Calculations on V$_{4}$GaC$_{2}$As (No. 187) with r2SCAN yield a V$_{zz}$(As) of -10.9 ×10²¹ V/m², a quadrupole asymmetry parameter for arsenic of 0.00, an absolute value of eQV_zz/h at the arsenic nucleus of 82.0 MHz and an As NQR frequency ν$_{NQR}$ (highest line) of 41.0 MHz.
Calculations on Mg2Ag3Al (Cmcm) with r2SCAN yield a V$_{zz}$(Mg) of -0.56 ×10²¹ V/m², a quadrupole asymmetry parameter for magnesium of 0.16, an absolute value of eQV_zz/h at the magnesium nucleus of 2.68 MHz, a Mg NQR frequency ν$_{NQR}$ (highest line) of 0.799 MHz, a V$_{zz}$(Al) of -0.07 ×10²¹ V/m² and a quadrupole asymmetry parameter for aluminum of 0.52.
Calculations on BaCdPH (No. 166) with r2SCAN yield a V$_{zz}$(Cd) of 1.59 ×10²¹ V/m², a quadrupole asymmetry parameter for cadmium of 0.00, a V$_{zz}$(P) of -5.52 ×10²¹ V/m², a quadrupole asymmetry parameter for phosphorus of 0.00, a V$_{zz}$(H) of 0.26 ×10²¹ V/m² and a quadrupole asymmetry parameter for hydrogen of 0.00.
Calculations on Ca2Ir4GeAs3 (P-4m2) with r2SCAN yield a V$_{zz}$(Ca) of 0.80 ×10²¹ V/m², a quadrupole asymmetry parameter for calcium of 0.66, an absolute value of eQV_zz/h at the calcium nucleus of 0.794 MHz, a Ca NQR frequency ν$_{NQR}$ (highest line) of 0.162 MHz, a V$_{zz}$(Ge) of -7.80 ×10²¹ V/m² and a quadrupole asymmetry parameter for germanium of 0.00.
With r2SCAN, we obtain for NbCr$_{2}$Si$_{6}$ (No. 21) a V$_{zz}$(Nb) of -4.14 ×10²¹ V/m², a quadrupole asymmetry parameter for niobium of 0.69, an absolute value of eQV_zz/h at the niobium nucleus of 32.1 MHz, a Nb NQR frequency ν$_{NQR}$ (highest line) of 5.14 MHz, a V$_{zz}$(Cr) of -2.11 ×10²¹ V/m² and a quadrupole asymmetry parameter for chromium of 0.70.
In the lab, NbSe2 (P63/mmc) shows a quadrupole coupling of 62 MHz (for Nb, roughly, for ⁹³Nb, above the charge-density-wave transition, by nuclear magnetic resonance). Calculations on 2H-NbSe$_{2}$ with r2SCAN+rVV10 yield a V$_{zz}$(Nb) of -7.68 ×10²¹ V/m², a quadrupole asymmetry parameter for niobium of 0.00, an absolute value of eQV_zz/h at the niobium nucleus of 59.4 MHz, a Nb NQR frequency ν$_{NQR}$ (highest line) of 9.91 MHz, a V$_{zz}$(Se) of -5.92 ×10²¹ V/m² and a quadrupole asymmetry parameter for selenium of 0.00.
Calculations on KV$_{4}$(P$_{4}$O$_{13}$)(PO$_{4}$)(P$_{2}$O$_{7}$) (No. 2) with r2SCAN+U yield a V$_{zz}$(K) of 1.78 ×10²¹ V/m², a quadrupole asymmetry parameter for potassium of 0.87, an absolute value of eQV_zz/h at the potassium nucleus of 2.59 MHz and a K NQR frequency ν$_{NQR}$ (highest line) of 1.45 MHz.
With r2SCAN, we obtain for Rh$_{2}$PdSb (No. 123) a V$_{zz}$(Rh) of -6.53 ×10²¹ V/m², a quadrupole asymmetry parameter for rhodium of 0.07, a V$_{zz}$(Pd) of -6.17 ×10²¹ V/m², a quadrupole asymmetry parameter for palladium of 0.00, an absolute value of eQV_zz/h at the palladium nucleus of 98.5 MHz and a Pd NQR frequency ν$_{NQR}$ (highest line) of 29.6 MHz.
With r2SCAN, we obtain for La$_{3}$Al$_{2}$Ge$_{4}$ (No. 12) a V$_{zz}$(Al) of 1.30 ×10²¹ V/m², a quadrupole asymmetry parameter for aluminum of 0.95, an absolute value of eQV_zz/h at the aluminum nucleus of 4.61 MHz and an Al NQR frequency ν$_{NQR}$ (highest line) of 1.23 MHz.
With r2SCAN, we obtain for ordered Rb$_{0.6}$Li$_{0.4}$F (No. 139) a V$_{zz}$(Li) of 0.039 ×10²¹ V/m², a quadrupole asymmetry parameter for lithium of 0.00, an absolute value of eQV_zz/h at the lithium nucleus of 0.038 MHz and a Li NQR frequency ν$_{NQR}$ (highest line) of 0.019 MHz.
With r2SCAN+rVV10, we obtain for BaLaAuTe$_{3}$ (No. 62) a V$_{zz}$(Ba) of -2.98 ×10²¹ V/m², a quadrupole asymmetry parameter for barium of 0.20, an absolute value of eQV_zz/h at the barium nucleus of 17.0 MHz, a Ba NQR frequency ν$_{NQR}$ (highest line) of 8.57 MHz, a V$_{zz}$(La) of 2.27 ×10²¹ V/m² and a quadrupole asymmetry parameter for lanthanum of 0.98.
Calculations on Ca$_{3}$CoC$_{4}$ (No. 12) with r2SCAN yield a V$_{zz}$(Co) of -12.3 ×10²¹ V/m², a quadrupole asymmetry parameter for cobalt of 0.44, an absolute value of eQV_zz/h at the cobalt nucleus of 125 MHz and a Co NQR frequency ν$_{NQR}$ (highest line) of 26.3 MHz.
Calculations on Bi$_{2}$Te$_{2}$S (No. 160) with r2SCAN+rVV10 yield a V$_{zz}$(S) of -5.71 ×10²¹ V/m², a quadrupole asymmetry parameter for sulfur of 0.00, an absolute value of eQV_zz/h at the sulfur nucleus of 9.57 MHz and a S NQR frequency ν$_{NQR}$ (highest line) of 4.79 MHz.
Calculations on CaHf$_{2}$Zn$_{9}$ (No. 166) with r2SCAN yield a V$_{zz}$(Ca) of 0.13 ×10²¹ V/m², a quadrupole asymmetry parameter for calcium of 0.00, an absolute value of eQV_zz/h at the calcium nucleus of 0.130 MHz, a Ca NQR frequency ν$_{NQR}$ (highest line) of 0.028 MHz, a V$_{zz}$(Hf) of 11.8 ×10²¹ V/m² and a quadrupole asymmetry parameter for hafnium of 0.00.
Calculations on Nb$_{4}$NiRu$_{5}$ (No. 12) with r2SCAN yield a V$_{zz}$(Ni) of -5.52 ×10²¹ V/m², a quadrupole asymmetry parameter for nickel of 0.11, an absolute value of eQV_zz/h at the nickel nucleus of 21.6 MHz and a Ni NQR frequency ν$_{NQR}$ (highest line) of 10.8 MHz.
With r2SCAN, we obtain for NaNb$_{10}$O$_{18}$ (No. 14) a V$_{zz}$(Na) of -0.49 ×10²¹ V/m², a quadrupole asymmetry parameter for sodium of 0.33, an absolute value of eQV_zz/h at the sodium nucleus of 1.24 MHz and a Na NQR frequency ν$_{NQR}$ (highest line) of 0.633 MHz.
Calculations on Mg$_{2}$Ru$_{5}$GeB$_{2}$ (No. 127) with r2SCAN yield a V$_{zz}$(Mg) of -0.52 ×10²¹ V/m², a quadrupole asymmetry parameter for magnesium of 0.99, an absolute value of eQV_zz/h at the magnesium nucleus of 2.49 MHz, a Mg NQR frequency ν$_{NQR}$ (highest line) of 0.660 MHz, a V$_{zz}$(Ge) of 7.13 ×10²¹ V/m² and a quadrupole asymmetry parameter for germanium of 0.00.
Calculations on YGa$_{4}$ (No. 11) with r2SCAN yield a V$_{zz}$(Y) of 1.04 ×10²¹ V/m² and a quadrupole asymmetry parameter for yttrium of 0.13.
Calculations on Ca$_{2}$CdSb$_{2}$ (No. 62) with r2SCAN+rVV10 yield a V$_{zz}$(Cd) of 5.57 ×10²¹ V/m² and a quadrupole asymmetry parameter for cadmium of 0.42.
With r2SCAN+rVV10, we obtain for Ba$_{3}$InSe$_{4}$Br (No. 140) a V$_{zz}$(Br) of -0.55 ×10²¹ V/m², a quadrupole asymmetry parameter for bromine of 0.00, an absolute value of eQV_zz/h at the bromine nucleus of 4.12 MHz and a Br NQR frequency ν$_{NQR}$ (highest line) of 2.06 MHz.
With r2SCAN+rVV10, we obtain for C$_{6}$H$_{20}$Cl$_{4}$N$_{4}$ (No. 12) a V$_{zz}$(N) of 2.27 ×10²¹ V/m², a quadrupole asymmetry parameter for nitrogen of 0.09, an absolute value of eQV_zz/h at the nitrogen nucleus of 1.12 MHz and a N NQR frequency ν$_{NQR}$ (highest line) of 0.865 MHz.
With r2SCAN, we obtain for Ac$_{2}$Mn$_{2}$O$_{3}$Se$_{2}$ (No. 139) a V$_{zz}$(Mn) of -7.32 ×10²¹ V/m², a quadrupole asymmetry parameter for manganese of 0.08, an absolute value of eQV_zz/h at the manganese nucleus of 58.4 MHz, a Mn NQR frequency ν$_{NQR}$ (highest line) of 17.5 MHz, a V$_{zz}$(Ac) of 18.7 ×10²¹ V/m² and a quadrupole asymmetry parameter for actinium of 0.00.
With r2SCAN, we obtain for ordered YIn$_{1.5}$Al$_{1.5}$ (No. 47) a V$_{zz}$(Y) of -0.53 ×10²¹ V/m² and a quadrupole asymmetry parameter for yttrium of 0.78.
Calculations on Pd$_{4}$AuAl (No. 65) with r2SCAN yield a V$_{zz}$(Al) of -0.89 ×10²¹ V/m², a quadrupole asymmetry parameter for aluminum of 0.08, an absolute value of eQV_zz/h at the aluminum nucleus of 3.16 MHz and an Al NQR frequency ν$_{NQR}$ (highest line) of 0.948 MHz.